Calculated properties

Formula, Space group, System, Theory, Average volume per atom [A^3/atom], experiment
tetragonal GaIn3P2As2, #115, -, PET-OMAD-S (machine-learned potential), 25.4, -
CaSnAs, P4/nmm, -, r2SCAN, 25.9, -
beta-PbLi, -, -, PET-OMAD-S (machine-learned potential), 21.6, volume = 21.84 Å³/atom (diffraction)
hcp Mg, #194, "(0001) biaxial strain, ε = +1.5%", PBE+D3, 22.6, unstrained Mg (P63/mmc): volume = 23.79 Å³/atom (diffraction)
tetragonal AlCsS2, #93, -, PBE, 31.1, -
triclinic NbRbBrCl5, #1, -, r2SCAN+rVV10, 27.7, -
tetragonal Ag2Lu, #139, -, PBEsol, 19.5, -
Zr2TaHfN4, P-6m2, -, PBEsol, 11.3, -
hexagonal Tc3MoSc2, #194, -, r2SCAN, 17.1, -
tetragonal NbTi3N4, #123, -, GFN1-xTB (tight binding), 8.5, -
trigonal GaBP2, #156, "(0001) biaxial strain, ε = +1%", PBEsol, 15.8, -
tetragonal TlCo2P2, #139, -, r2SCAN, 17.6, -